Simulation summary

Formula & Space group & System & measured & Functional & Remark & Volume per atom [Å³/atom] \\
\hline
orthorhombic Rb$_{2}$NaLiTe$_{2}$ & No. 72 & - & - & r2SCAN+rVV10 & - & 34.2 \\
Ga5Al3Se7S & P3m1 & at 1 GPa & - & HSE06+D3 & - & 23.8 \\
orthorhombic MnNi$_{2}$ & No. 62 & - & - & r2SCAN meta-GGA & - & 11.6 \\
triclinic Cu$_{2}$TiVMo$_{2}$O$_{12}$ & No. 1 & - & - & r2SCAN meta-GGA & - & 11.1 \\
Ni2AuGa & P4/mmm & -1.2% biaxial strain in the (001) plane & - & r2SCAN+rVV10 & - & 12.7 \\
orthorhombic Pb$_{3}$CdTe$_{2}$S$_{2}$ & No. 47 & - & - & HSE06 hybrid DFT & - & 29.4 \\
tetragonal NbAuIn$_{2}$ & No. 123 & - & - & OFR2 & - & 18.9 \\
tetragonal Zn$_{2}$GeSe$_{4}$ & No. 121 & - & - & r2SCAN meta-GGA & - & 24.5 \\
YbCo6Ge6 & P6/mmm & - & - & r2SCAN meta-GGA & - & 13.4 \\
trigonal Cs$_{3}$BrI$_{2}$ & No. 164 & - & - & SevenNet-l3i5 (machine-learned potential) & - & 57.2 \\
tetragonal BiAlO$_{2}$S & No. 99 & - & - & DFT (PBEsol) & - & 15.2 \\
TlAsS2 & P21/c & - & volume = 25.65 Å³/atom (diffraction) & BLYP & it relaxed far from the starting structure & 36.6 \\
cubic WRh$_{3}$ & No. 221 & - & WRh3 (P63/mmc): volume = 14.00 Å³/atom (diffraction) & vdW-DF-cx & - & 14.1 \\
PbTa4O11 & R32 & - & PbTa4O11 (R3): volume = 12.94 Å³/atom (diffraction) & r2SCAN meta-GGA & - & 13.0 \\
GaAlB2As4 & Cm & - & - & r2SCAN meta-GGA & - & 17.9 \\
tetragonal Ti$_{2}$Nb$_{2}$WRu$_{3}$ & No. 123 & - & - & MACE-MPA-0 (machine-learned potential) & - & 15.7 \\
monoclinic Zr$_{4}$CO$_{3}$ & No. 10 & - & - & N12 & - & 12.0 \\
Sc2S & P4/nmm & - & - & vdW-DF2 & - & 21.5 \\
WMoS3Se & P3m1 & at 4 GPa & - & DFT-LDA & - & 16.5 \\
scheelite lanthanum niobate & - & - & LaNbO4 (C2/c): volume = 13.95 Å³/atom (diffraction) & r2SCAN meta-GGA & - & 14.2 \\
rhombohedral Ba$_{2}$Zn$_{15}$Al$_{2}$ & No. 166 & - & - & r2SCAN meta-GGA & - & 17.5 \\
trigonal Re$_{3}$H & No. 164 & - & - & r2SCAN meta-GGA & - & 11.5 \\
double perovskite Sr$_{2}$YSbO$_{6}$ & - & - & - & r2SCAN+rVV10 & - & 13.9 \\
tetragonal ScTaVO$_{6}$ & No. 102 & - & - & r2SCAN+U & - & 11.1 \\